Simulation summary

| crystal | symmetry | system | observed | method | remark | result |
|---|---|---|---|---|---|---|
| orthorhombic Fe5La2Si4 | Fmmm | - | - | DFT-r2SCAN | - | states at the Fermi level 0.29 per eV per atom |
| monoclinic CaGeAs | P2_1/c | - | - | r2SCAN+rVV10 | - | volume 24.2 Å³/atom |
| monoclinic CuVO7Se2 | P2_1/c | - | - | r2SCAN+rVV10 | - | mean phonon frequency (Cu) 192 cm-1; mean phonon frequency (V) 328 cm-1; mean phonon frequency (Se) 259 cm-1; mean phonon frequency (O) 443 cm-1 |
| tetragonal Sn3RuLa | I4mm | - | - | DFT-r2SCAN | - | unscreened plasma energy of free electrons 3.52 eV; least unscreened plasma energy over polarisations 3.02 eV; lowest plasmon 13.67 eV; sunlight absorbed by an opaque piece 46 %; daylight through a 10 nm film 23 %; width of hyperbolic range 0.00 eV |
| trigonal mercuric oxide | P3_221 | +4.5% biaxial strain in the (11-20) plane, other dimensions held | - | r2SCAN+D3(BJ) | - | lowest optical phonon at the zone centre (negative if imaginary) 30.38 cm⁻¹ |
| monoclinic PaRb2F7 | C2/c | (10-1) slab, top layer F, then Rb, from the bulk band edges | - | DFT-HSE06 | - | surface ionization energy 9.13 eV |
| MnRhGe | Ima2 | (110) surface, ending in half a plane of Rh over Mn | - | DFT-r2SCAN | - | work function 4.27 eV |
| tetragonal BeCN2 | I-4m2 | Li_i defect | - | r2SCAN with HSE06 band edges | further charges may be stable | zero phonon line (hole capture at charge 0) 3.09 eV; relaxation energy (hole capture at charge 0) 2.12 eV; mean phonon energy (hole capture at charge 0) 100 meV; lower bound on the Huang Rhys factor (hole capture at charge 0) 21.1; classical barrier to nonradiative capture (hole capture at charge 0) 0.11 eV |
| trigonal Nb6Cr3O11 | P-3m1 | - | - | r2SCAN+U | - | states at the Fermi level per eV per atom of its element (Cr 3d) 0.67; states at the Fermi level per eV per atom of its element (Nb 4d) 0.26; states at the Fermi level per eV per atom of its element (O 2p) 0.052 |
| orthorhombic ZnP | Pbca | - | - | HSE06 + spin-orbit coupling | - | undoped carriers of each sign (900 K) 1.5e+16 per cm³ |
| trigonal AlNi6Hf2 | P-3m1 | - | - | DFT-r2SCAN | - | quadrupole coupling size (Ni) 8.89 MHz; highest NQR line (Ni) 4.65 MHz; field gradient Vzz (Al) -2.06 ×10²¹ V/m²; field gradient's asymmetry (Al) 0.00; quadrupole coupling size (Al) 7.29 MHz; highest NQR line (Al) 2.19 MHz |
| monoclinic Cr5InS8 | C2/m | - | - | DFT-r2SCAN | - | gap slope with pressure -33.2 meV/GPa; calculated gap slope with log volume 1.98 eV; calculated least direct gap slope with log volume 1.89 eV; log moment slope with log volume 0.31; hydrostatic bulk modulus 59.7 GPa |
| rhombohedral AgTlNa2Cl6 | R3 | - | - | DFT-HSE06 | - | calculated band gap 1.99 eV |
| LiHfAl6 | P4/mmm | - | - | DFT-r2SCAN | - | wavelength (dip in reflectance) 650 nm; reflectance (dip in reflectance) 59 % |
| scheelite zirconium germanate | - | +1.5% biaxial strain in the (001) plane | unstrained ZrGeO4 (scheelite type, I41/a): a = 4.87, c = 10.57 Å | DFT-r2SCAN | - | lattice constant a 4.946 Å; lattice constant c 10.46 Å; density 5.915 g/cm³; mean distance to the nearest neighbour 1.847 Å; shortest distance from Ge to its first shell of neighbours 1.782 Å; longest distance from Ge to its first shell of neighbours 1.782 Å |
| tetragonal ZnNb2Sc | P4/mmm | - | - | PET-OMat-S (machine-learned potential) | - | formation energy 0.00 eV/atom |
| orthorhombic SnRh2Sb | Pmn2_1 | - | - | DFT-r2SCAN | - | field gradient Vzz (Sn) 10.4 ×10²¹ V/m²; field gradient's asymmetry (Sn) 0.74; field gradient Vzz (Sb) -9.80 ×10²¹ V/m²; field gradient's asymmetry (Sb) 0.85; quadrupole coupling size (Sb) 129 MHz; highest NQR line (Sb) 34.9 MHz |
| Li3PSe4 | I-42m | - | - | DFT-PBEsol | without LO-TO splitting | highest zone-center phonon 423 cm-1 |
| tetragonal MoVCrO6 | P4_2nm | - | - | r2SCAN+U | - | elastic constant (C11) 326 GPa; elastic constant (C12) 215 GPa; elastic constant (C13) 174 GPa; elastic constant (C33) 455 GPa; elastic constant (C44) 131 GPa; elastic constant (C66) 235 GPa |
| interface between Er3Si5 and Si(001), with interfacial F | - | - | - | DFT-r2SCAN | - | interface energy -0.06 J/m² |
| monoclinic C3H9F5OSiTe | P2_1/c | - | volume = 11.71 Å³/atom (100 K, diffraction) | r2SCAN+rVV10 | - | volume 10.9 Å³/atom |
| ilmenite-type manganese metastannate | R-3 | 119Sn Mössbauer parameters | - | DFT-r2SCAN | - | isomer shift against CaSnO3 or SnO2 (Sn) 0.26 mm/s; quadrupole splitting (Sn) -0.36 mm/s; field gradient Vzz (Sn) 4.29 ×10²¹ V/m²; field gradient's asymmetry (Sn) 0.00 |
| Bi8Te6.75Se2.25 | R-3m | disordered solid solution | - | r2SCAN+rVV10 | - | volume 33.7 Å³/atom |
| Li4SrN2 | I41/amd | - | - | DFT-PBEsol | - | hole mass (harmonic mean over directions) 4.303 m_e; shear modulus (Hill average) 30.12 GPa; Young's modulus (Hill average) 76.76 GPa; elastic constant C11 131.9 GPa; elastic constant C12 10.59 GPa |
| cubic CrMg2H6 | Fm-3m | - | - | DFT-r2SCAN | - | site moments (Cr) 1.42 μB |
| orthorhombic Be4Li4AsP3 | Imm2 | - | - | HSE12 | - | calculated band gap 2.26 eV |
| cubic Cd3MgSe4 | P-43m | Cd_i defect, in the growth that favours it most | - | r2SCAN+rVV10 with HSE06 band edges | further charges may be stable | formation energy with Fermi level at valence band top (charge 0) 2.67 eV |
| monoclinic Sr2CN2Cl2 | C2/m | conduction electrons | - | HSE06 + spin-orbit coupling | - | highest power factor over relaxation time (with a coefficient of at least 100 microvolt per K, 300 K) 2.9 ×10¹⁰ W/(m K² s); highest power factor over relaxation time (with a coefficient of at least 100 microvolt per K, 600 K) 8.0 ×10¹⁰ W/(m K² s); highest power factor over relaxation time (with a coefficient of at least 100 microvolt per K, 900 K) 19 ×10¹⁰ W/(m K² s) |
| trigonal Zr6N | P-31m | - | - | DFT-r2SCAN | - | density 6.43 g/cm³; energy above competing phases 19 meV/atom; cohesive energy 6.13 eV/atom; states at Fermi level 0.84 per eV per atom |
| monoclinic UPb2CaO6 | P2_1/c | - | - | r2SCAN + spin-orbit coupling | - | undoped conductivity over relaxation time (900 K) 0.00042 ×10¹⁸ per Ω m s |
| tetragonal yttrium chromate(V) | I4_1/amd | - | - | DFT-HSE06 | - | largest spin moment on one atom 0.992 μB |
| monoclinic ZrPu2Cs3Se6 | C2/m | - | - | r2SCAN+rVV10 | - | states at Fermi level with spin-orbit coupling 0.48 per eV per atom |